Simulation summary

r2SCAN meta-GGA gives orthorhombic Fe2RuRh5 [Pbam, No. 55] a max. atomic-sphere spin moment ms of 3.29 μB and an energy change from the most favourable altermagnetic order to the most favourable competing order of -13 meV per magnetic atom.
r²SCAN+U predicts that cubic tricobalt tetroxide [Fd-3m, No. 227] (at 600 K) has a frequency ω at which the normalized cumulative κL of 100 nm grains reaches 50% of 132 cm-1 and a frequency ω at which the normalized cumulative κL of 100 nm grains reaches 90% of 320 cm-1.
Experimentally, Al2O3 (C2/m) has a volume of 9.37 Å³/atom (diffraction). WC gives theta-aluminum oxide an average volume per atom of 9.5 Å³ per atom.
r²SCAN+rVV10 predicts that amorphous Si44Te37Ge19 (remark: a learned potential made the glass) has a ρ of 4.236 g cm⁻³, a Young's modulus of 39.446 GPa, a mean coordination number of 3.250, a mean nearest-neighbour bond distance of 2.491 Å and an E_form of 0.104 eV atom⁻¹.
PET-OMAD-S (machine-learned potential) predicts that orthorhombic Al2In2NPAs2 [Pmm2, No. 25] has an average volume per atom of 20.9 Å³ per atom.
r2SCAN meta-GGA gives hexagonal Ti3MnNi2Al3 [P-62m, No. 189] a formation enthalpy of -0.39 eV atom⁻¹.
r2SCAN meta-GGA gives orthorhombic TiNiSi [Pnma] a mass density of 5.75 g cm⁻³, an energy above the lowest-energy combination of other phases of -82 meV per atom, an E_coh of 5.52 eV atom⁻¹ and a density of states at the Fermi level of 0.12 per eV per atom.
r²SCAN+rVV10 gives hexagonal tungsten diselenide [P63mc, No. 186] a spontaneous polarization of 0.0 μC/cm², an upper bound on the polarization switching barrier of 2.6 meV per atom, a polar double-well depth (upper bound) of 2.6 meV per atom and a total-energy difference E(nonpolar reference) − E(polar) of 2.6 meV per atom.
r²SCAN+rVV10 gives triclinic NaEu(C2O4)(SO3)·3H2O (01-1) [P-1, No. 2] (terminated by half a plane of H over H) a directionally averaged tensile surface stress of -0.1 N/m.
r2SCAN meta-GGA predicts that K5Eu2Si4O13F [P21/m] has a hole effective density of states (Nv) at 300 K of 5.9e+20 per cm³, a VB1–VB2 splitting in the spin channel of the VBM of 0.00 eV and a depth of the opposite-spin valence-band top below the VBM of 0.37 eV.
HSE06 hybrid DFT gives an O-for-N substitution in monoclinic magnesium chloride diammoniate [C2/m, No. 12] (remark: The perfect crystal gains by a distortion that a defect or a carrier set off in another calculation, so it is probably unstable at 0 K, and these numbers are for the undistorted form) a (-1/+1) level relative to the valence band maximum of 3.67 eV and a (-1/+1) level's depth below the conduction band minimum of 2.71 eV.
r²SCAN+rVV10 with HSE06 band edges predicts that a Ni-for-Cd substitution in tetragonal Cd3BeTe4 [I-42m, No. 121] (site 2a at 0 0 0) has an emission FWHM at 300 K for hole capture in charge state -1 of 0.23 eV.
r2SCAN meta-GGA gives cubic terbium ruthenate [Fd-3m, No. 227] an average volume per atom of 12.0 Å³ per atom.
r²SCAN+rVV10 gives monoclinic C8H12N2O6 [P21, No. 4] an E above hull of 194 meV per atom, an E_coh of 4.68 eV atom⁻¹ and a mass density of 1.59 g cm⁻³.
r2SCAN meta-GGA gives Hf3Cu4Ge4 [Immm] an interband imaginary permittivity ε″ at 0.5 eV of 48, an interband imaginary permittivity ε″ at 0.75 eV of 28, an interband imaginary permittivity ε″ at 1 eV of 26, an interband imaginary permittivity ε″ at 1.25 eV of 20, an interband imaginary permittivity ε″ at 1.5 eV of 17 and an interband imaginary permittivity ε″ at 2 eV of 18.
r²SCAN+rVV10 predicts that rhombohedral MnCr2GeTe6 [R3, No. 146] has a Mn magnetic moment of 3.93 μB.
r²SCAN+U and HSE06 predicts that triclinic TiV3O8 [P1, No. 1] (remark: signs depend on the cell's orientation) has an e31 coefficient of 0.08 C/m2, an e32 coefficient of 0.20 C/m2, an e33 coefficient of 0.32 C/m2, an e34 coefficient of 0.01 C/m2, an e35 coefficient of 0.09 C/m2 and an e36 coefficient of 0.07 C/m2.
r²SCAN+rVV10 predicts that rhombohedral ZnPdF6 (01-12) [R-3, No. 148] has a semilocal ionisation potential IP = E_vac − EV of 9.66 eV and a surface semi-local DFT electron affinity (EA) of 7.46 eV.
r2SCAN meta-GGA predicts that rhombohedral Sc4Rh2PdIn [R-3m, No. 166] has an average volume per atom of 18.3 Å³ per atom.
HSE06 hybrid DFT predicts that monoclinic CsTiBr4 [C2/c, No. 15] has a maximum magnitude of the atomic-sphere moment μ(Ti) of 0.86 μB.
r²SCAN+rVV10 shifted to the HSE06 gap gives Tl2ReCl6 [Fm-3m] a long-wavelength index of refraction of 2.09, an ε_inf of 4.37, a n at 589 nm of 2.17, a reciprocal dispersive power of 16, an energy at which direct absorption first reaches 1 per micrometre of 3.10 eV and a calculated blueshift of the absorption onset from the bandgap of 0.43 eV.
r²SCAN+rVV10 predicts that orthorhombic K2P2S6 [Immm, No. 71] has a formation enthalpy of -0.80 eV atom⁻¹.
PBEsol+DMFT gives tetragonal Ti2SiAsTe2 [P-4m2, No. 115] a largest local d moment surviving at long times in the paramagnet of 0.073 μB, a largest instantaneous d-shell magnetic moment of 1.612 μB and a quasiparticle mass renormalisation of 1.141.
r²SCAN+rVV10 predicts that Ag3Co(NH3)2(CN)6 [C2/c] has an electron occupation of the 4d subshell per silver atom of 9.8, a barycentre of the filled part of the Ag 4d band referenced to the valence band edge Ev of -2.30 eV, an electron occupation of the 3d subshell per cobalt atom of 7.6, a barycentre of the filled part of the Co 3d band referenced to the valence band edge Ev of -3.09 eV, an electron occupation of the 2p subshell per carbon atom of 2.5 and a barycentre of the filled part of the C 2p band referenced to the valence band edge Ev of -4.29 eV.